Compound; Space group; Case; Functional; Remark; Result; expt.
Th2Tl2Au2Se5S; Amm2; -; DFT (PBEsol); -; "density 8.929 g/cm³; mean distance to the nearest neighbour 2.736 Å; lattice constant a 10.62 Å; lattice constant b 4.174 Å; lattice constant c 14.21 Å; mean distance from Se to its 3 nearest neighbours 2.797 Å"; -
RbK2TcO4; I-42m; -; r2SCAN meta-GGA; -; "bulk over shear modulus 2.91; longitudinal sound speed 3.78 km/s; transverse sound speed 1.83 km/s; mean sound speed 2.06 km/s; Debye temperature 229 K; minimum lattice thermal conductivity 0.58 W/(m K)"; -
La4CuMn3O12; P-1; -; r²SCAN+U; -; "shear modulus 63.9 GPa; Young's modulus 170 GPa; Poisson ratio 0.33; density 6.81 g/cm³; hydrostatic bulk modulus 163 GPa; universal anisotropy index 0.26"; -
CaIrGaSn; C2/m; -; r2SCAN meta-GGA; -; "elastic constant (C44) 69.7 GPa; elastic constant (C55) 42.8 GPa; elastic constant (C66) 31.5 GPa; elastic constant (C15) 4.2 GPa; elastic constant (C25) -0.4 GPa; elastic constant (C35) -4.1 GPa"; -
C17H10Br2O4S; P-1; -; r²SCAN+rVV10; -; distance to the next valence band 0.01 eV; -
Al(OH)2I·2H2O; C2/c; -; r²SCAN+rVV10; -; "electrons per atom (filled shells, Al 3p) 0.7; band centre from the valence band top (filled shells, Al 3p) -4.91 eV; electrons per atom (filled shells, O 2p) 5.1; band centre from the valence band top (filled shells, O 2p) -4.37 eV; electrons per atom (filled shells, H 1s) 0.4; band centre from the valence band top (filled shells, H 1s) -7.30 eV"; -
Y2CrN3; Immm; -; DFT (PBEsol); -; "density 6.09 g/cm³; energy above competing phases 95 meV/atom; states at Fermi level 0.50 per eV per atom"; -
θ-Al2O3; -; interstitial molybdenum diffusion, charge state +2, unpaired electrons: 2; RPA+ on r²SCAN's orbitals; this method missed its lab check; migration barrier (along [0 1 0]) 0.91 eV; -
Sr2Pt3; Immm; -; r2SCAN meta-GGA; -; states at Fermi level with spin-orbit coupling 0.30 per eV per atom; -
C8H16N2NiS2; C2/c; -; HSE06 hybrid DFT; -; "calculated least direct gap 3.66 eV; calculated band gap with spin-orbit coupling 3.66 eV"; -
LaAl2Ge2; I4/mmm; -; r2SCAN meta-GGA; -; "field gradient Vzz (La) 2.86 ×10²¹ V/m²; field gradient's asymmetry (La) 0.00; quadrupole coupling size (La) 14.3 MHz; highest NQR line (La) 3.05 MHz; field gradient Vzz (Al) -0.01 ×10²¹ V/m²; field gradient Vzz (Ge) 5.33 ×10²¹ V/m²"; -
solid solution of sodium in copper; -; -; r2SCAN meta-GGA; -; "slope of the stacking-fault energy -2.79 mJ/m² per at.%; stacking-fault energy of the pure metal 51.1 mJ/m²; volume added per dissolved atom 7.10 Å³"; -
film of monoclinic TaAs2(20-1) on orthorhombic KCuO2(010); -; -; r²SCAN+rVV10; -; "shortest distance across 3.47 Å; interface dipole 2.16 eV"; -
HgSnBi2; R-3m; -; r²SCAN+rVV10; -; "interband ε2 (0.5 eV) 124; interband ε2 (0.75 eV) 43; interband ε2 (1 eV) 72; interband ε2 (1.25 eV) 54; interband ε2 (1.5 eV) 27; interband ε2 (2 eV) 14"; -
RhIrSe3; R3c; -; r²SCAN+rVV10; -; bulk modulus 144 GPa; -
K2PtC2; P-3m1; -; r2SCAN meta-GGA; -; formation energy -0.2 eV/atom; -
(201) TbPt2CuGa2 surface; Cmmm; -; r2SCAN meta-GGA; -; surface energy 1.3 J/m2; -
Mg3RhCu2; P-3m1; neutral O interstitial, 36-atom cell, from the pure elements; DFT (PBEsol); -; formation energy -3.0 eV; -
cubic BAs; -; Be(B)–H(i); HSE06 hybrid DFT; -; "net spin moment (charge 0) 0 μB; net spin moment (charge -2) 0 μB"; -
C12H9CoO4; C2/c; -; r²SCAN+rVV10; -; "field gradient Vzz (Co) 15.5 ×10²¹ V/m²; field gradient's asymmetry (Co) 0.13; quadrupole coupling size (Co) 157 MHz; highest NQR line (Co) 33.6 MHz"; -
BaCuSi2P3; P21/m; electrons; HSE06+SOC; -; "Seebeck coefficient at 600 K (doping 1e+18 per cm³) -497 μV/K; Seebeck coefficient at 600 K (doping 1e+19 per cm³) -301 μV/K; Seebeck coefficient at 600 K (doping 1e+20 per cm³) -121 μV/K"; -
TiNbPd14; Cmmm; -; r²SCAN+SOC; doubtful: it includes the strain energy of another functional's geometry; formation energy -0.3 eV/atom; -
KEu(NH2)4; C2/c; -; r2SCAN meta-GGA; -; "effective density of valence states at 300 K 3.2e+20 per cm³; distance to the next valence band of its spin 0.00 eV; distance to the valence top of the other spin 0.49 eV"; -
LiAlSiO4·H2O; Pna21; -; r2SCAN meta-GGA; -; mean electron effective mass 0.52 m_e; -
K2PbSeSO8; R3m; -; DFT (PBEsol); doubtful: the cell and its end members may not have kept one structure; energy of mixing from K2PbS2O8 and K2PbSe2O8 in the R-3m structure 3.808 meV/atom; -
Cmcm BaPd(010) on I41/a NbO2(101); -; -; r²SCAN+rVV10; this method failed a lab check: work of separation; work of separation 1.12 J/m²; -
pyrite FeS2; -; -; RPBE; -; "isotropic shear modulus 128 GPa; isotropic Young's modulus 295 GPa; isotropic Poisson's ratio 0.155; elastic constant C11 368 GPa; elastic constant C12 30.1 GPa; elastic constant C13 30.1 GPa"; shear modulus = 132.5 GPa (pyrite, isotropic polycrystalline average), Young's modulus = 299.9 GPa (pyrite), Poisson's ratio = 0.137 (pyrite), C11 = 379.4 GPa (pyrite, single crystal, 298 K), C12 = 30.8 GPa (pyrite, single crystal, 298 K)
RbLaF4; Pnma; -; r2SCAN meta-GGA; -; "strongest infrared line 211 cm-1; strongest infrared line's intensity 323 km/mol; total infrared intensity 1457 km/mol; highest polar longitudinal frequency 411 cm-1"; -
KNa2AuO2; Pnnm; -; r2SCAN meta-GGA; -; "mean on site force constant (K) 42 N/m; mean on site force constant (Na) 63 N/m; mean on site force constant (Au) 210 N/m; mean on site force constant (O) 148 N/m"; -
HfMn6Ge6; P6/mmm; -; r2SCAN meta-GGA; -; sizes of spin moments (with spin-orbit coupling, Mn) 2.43 μB; -
PtO2; Cmce; -; HSE06 hybrid DFT; -; calculated band gap 3.1 eV; PtO2 (P-3m1): band gap = 1.3 eV (film, optical)
Al8P3As4Sb; Pm; -; PBEsol+D3; -; mean electron effective mass 0.29 m_e; -